Ti6CSe2 [C2/m] by r2SCAN → modulus of rigidity 73 GPa, E-modulus 189 GPa
MgLa$_{2}$TiO$_{6}$ (magnesium lanthanum titanium oxide) [C2/m, no. 12] by r2SCAN+D3(BJ) → mean atomic volume 12.0 Å³ per atom [experimental value: MgLa2TiO6 (P21/c): volume = 12.10 Å³/atom (diffraction)]